Computed values

With r2SCAN meta-GGA, we obtain for La3ThPO5 (P3m1) a ρ of 7.01 g/cm³, a formation energy with respect to competing phases of 58 meV/atom and a cohesive energy per atom of 6.93 eV per atom.

With PET-OMAD-S+D3(BJ) (machine-learned potential), we obtain for zinc silicon nitride (ZnSiN<sub>2</sub>) (P3m1) a bulk modulus B<sub>0</sub> of 191 GPa.

Calculations on C15 HfW<sub>2</sub> (+0.5% [111] uniaxial strain) with PET-OMAD-S (machine-learned potential) yield an atomic volume of 17.9 Å³/atom. In experiments on unstrained HfW2 (Fd-3m), the volume is 18.28 Å³/atom (diffraction).

Calculations on Au2S (Pn-3m) with r2SCAN meta-GGA yield an atomic volume of 24.5 Å³/atom. Experiment gives it a volume of 21.09 Å³/atom (diffraction).